First-principles data

AgHF2 (space group R-3m)
functional: SevenNet-0 (machine-learned potential)
volume: 14 Å³/atom

Ca2AuSb (space group #63)
functional: r²SCAN+rVV10
volume: 30 Å³/atom

rutile GeO2, under biaxial strain of -2.4% in the (001) plane
functional: rigid-ion Morse (force field)
volume: 9 Å³/atom
lab value: unstrained GeO2 (P42/mnm): volume 9.20 Å³/atom (diffraction)

CsSnSb (space group #62)
functional: r²SCAN+rVV10
volume: 44 Å³/atom